First-principles data

We ran HSE06 on U(PO4)F2 (Pmmn) and found that its calculated smallest direct gap is 4.13 eV.

When LiSc2MgHg4 (R-3m) is calculated with r²SCAN, the CIE L* is 73, the CIELAB red-green coordinate a* is 6, the CIELAB b* is -9 and the CIELAB chroma C* is 11.

We ran r²SCAN+rVV10 on SnCsBrCl2 (I4/mcm) and found that its electron effective mass in the ab plane is 1.2 m_e and its me* along c is 0.064 m_e.

When Ga2Ir2MgCa (P-3m1) is calculated with r²SCAN, the distance between the nearest iridium and gallium atoms is 2.50 Å, the distance between the nearest magnesium and iridium atoms is 2.71 Å and the distance between the nearest calcium and gallium atoms is 3.15 Å.

We ran r²SCAN+rVV10 on C16H14N4O (P2_1) and found that its calculated smallest direct gap is 4.12 eV.

We ran r²SCAN on NbSnO4 (Cm) and found that its average Sn Bader charge is 2.05 e, its average Nb Bader charge is 2.89 e and its average O Bader charge is -1.23 e.

When Cs2NaMnC6N6 (P2_1/c) is calculated with r²SCAN (remark: without LO-TO splitting), the top zone-centre optical mode is 2179 1/cm. In experiments on it, the highest zone-centre phonon is 2122 cm⁻¹ (powder, infrared absorption).

We ran r²SCAN on the N–Mg complex (N_{P}–Mg_{Ga}) in GaP and found that its complex binding energy (positive if bound) for Mg_{Ga}′ + N_{P}^{×} → (Mg_{Ga}–N_{P})′ is 0.78 eV.

We ran r²SCAN+rVV10 on K2Te3 (Pnma) and found that its vibrational free energy at 50 K is 15 meV/atom, its vibrational free energy at 100 K is 6 meV/atom, its vibrational free energy at 200 K is -28 meV/atom, its vibrational free energy at 298 K is -73 meV/atom, its vibrational free energy at 600 K is -256 meV/atom and its vibrational free energy at 1000 K is -559 meV/atom.

We ran r²SCAN on SnZr4C2S (P-6m2) and found that its C_abs/V of a small sphere in water (400–700 nm) is 17 μm²/μm³ and its C_abs/V of a small sphere in water (700–1350 nm) is 5.6 μm²/μm³.

We ran r²SCAN on AlCoV (Cmcm) and found that its unscreened free-carrier plasma energy ħω_p is 3.17 eV, its minimum principal-axis bare plasma energy ħω_p,min is 1.59 eV, its energy of the lowest-lying plasmon is 19.21 eV, its quasi-static Q_LSPR (−ε1/ε2) at 633 nm is 0.04, its solar absorptance of an opaque sample is 42 % and its T_vis of a 10 nm film is 23 %.

We ran r²SCAN on GaPt6Ni5 (Cmmm) and found that its μ_0M_s is 0.45 T and its Fermi-level spin polarization is -62 %.

We ran HSE06 with spin–orbit coupling on conduction electrons in SnSe5 (C2/m) and found that its maximum S²σ/τ at 300 K for abs(S) ≥ 100 μV/K is 5.6 ×10¹⁰ W/(m K² s).

We ran r²SCAN on CrTaC (P4/nmm) and found that its density ρ is 11.23 g/cm3, its formation energy with respect to competing phases is 27 meV/atom, its cohesive energy is 6.78 eV per atom and its electronic DOS g(EF) is 0.22 per eV per atom.

When Ag2BaBSe4 (I-42m) is calculated with r²SCAN, the reflection dip wavelength λ_dip is 650 nm and the reflectance at the dip is 11 %.

We ran PBEsol on NiFeF6 (R-3) and found that its B0 is 32 GPa.

We ran r²SCAN on ZrGeSb (P4/nmm) and found that its vibrational free energy at 50 K is 28 meV/atom, its vibrational free energy at 100 K is 24 meV/atom, its vibrational free energy at 200 K is 4 meV/atom, its vibrational free energy at 298 K is -27 meV/atom, its vibrational free energy at 600 K is -165 meV/atom and its vibrational free energy at 1000 K is -408 meV/atom.

When Sn2Au (Pnnm) is calculated with r²SCAN, the lowest q = 0 optical phonon frequency ν_opt (minus sign if imaginary) is 48.99 1/cm.

When Al3AgMg3Ge2 (P-62m) is calculated with r²SCAN, the average QTAIM atomic volume of Mg is 6.5 Å3, the average QTAIM atomic volume of Ag is 34.2 Å3, the average QTAIM atomic volume of Al is 12.1 Å3 and the average QTAIM atomic volume of Ge is 36.6 Å3.

When Cu6PS5Br (R3c) is calculated with r²SCAN, the energy above the hull (EAH) is 13 meV/atom, the cohesive energy is 3.63 eV per atom and the density ρ is 4.82 g/cm3. Measurements on Cu6PS5Br (F-43m) find a density of 4.68 g/cm³ (298 K).

We ran r²SCAN on Ga2Ir (Pnma) and found that its intensity reflection coefficient at 450 nm is 46 %, its intensity reflection coefficient at 550 nm is 45 %, its intensity reflection coefficient at 633 nm is 45 % and its intensity reflection coefficient at 650 nm is 45 %.

When Si in dilute solid solution in Rh6ScP4 (P-6) is calculated with r²SCAN (remark: it replaces P; with a chemical potential of -0.93 eV for the replaced atom), the solution energy E_sol (elemental solute reference) is -1.43 eV.

When HgPb4S3Se2 (I4mm) is calculated with r²SCAN, the lowest q = 0 optical phonon frequency ν_opt (minus sign if imaginary) is -31.57 1/cm.

When F-43m GaSb(100) on Pm-3m KMnF3(100) is calculated with r²SCAN+rVV10, the work of separation per unit area is 0.597 J m-2, the shortest interatomic distance across the interface is 2.01 Å and the interface dipole potential is 1.12 eV.

We ran r²SCAN+U shifted to the HSE06 gap on Mg6NiMnO8 (P4/mmm) and found that its long-wavelength refractive index is 1.79, its electronic dielectric constant is 3.21, its refractive index n (λ = 589 nm) is 1.82, its double refraction at long wavelengths is 0.029, its birefringence (λ = 589 nm) is 0.035 and its Abbe number (νd) is 43.

When PuNiLaO6 (P-31c) is calculated with r²SCAN+U, the Ni-site μ_spin magnitude (incl. SOC) is 1.67 μ_B and the Pu-site μ_spin magnitude (incl. SOC) is 1.15 μ_B.

When CoMgP4O12 (C2/c) is calculated with r²SCAN+U shifted to the HSE06 gap, the energy at which direct absorption first reaches 1 per micrometre is 5.70 eV, the calculated blueshift of the absorption onset from the bandgap is 0.72 eV, the energy at which direct absorption first reaches 10 per micrometre is 8.86 eV, the coefficient of direct absorption for 589 nm light is 0.00 per μm and the theoretical maximum power conversion efficiency of a 0.5 μm thick solar cell from direct absorption is 0.0 %.

We ran r²SCAN on ZrHf2C3 (P-3m1) and found that its E_f is -1.05 eV per atom.

We ran r²SCAN on AgSr5 (C2/m) and found that its cohesive energy is 2.01 eV per atom and its density ρ is 3.19 g/cm3.

When Sc2Cu2O5 (Pna2_1) is calculated with r²SCAN, the shear modulus G is 67.8 GPa, the tensile modulus is 178 GPa, the Poisson's ratio is 0.31, the density ρ is 4.89 g/cm3, the bulk modulus −V(∂P/∂V) is 155 GPa and the universal anisotropy index (5G_V/GR + KV/KR − 6) is 0.44.

We ran HSE06 on interstitial Ta in wolframite-type GaTaO4 (P2/c) and found that its transition level (+4/+5) above Ev is 3.77 eV, its transition level (+4/+5) below Ec is 1.42 eV, its double donor level (+1/+2) above Ev is 3.98 eV, its double donor level (+1/+2) below Ec is 1.20 eV, its donor level (0/+1) above Ev is 4.24 eV and its donor level (0/+1) below Ec is 0.94 eV.

We ran r²SCAN+rVV10 on TlK3Te2 (Ibam) and found that its distance between the nearest potassium and tellurium atoms is 3.42 Å and its distance between the nearest thallium and tellurium atoms is 3.43 Å.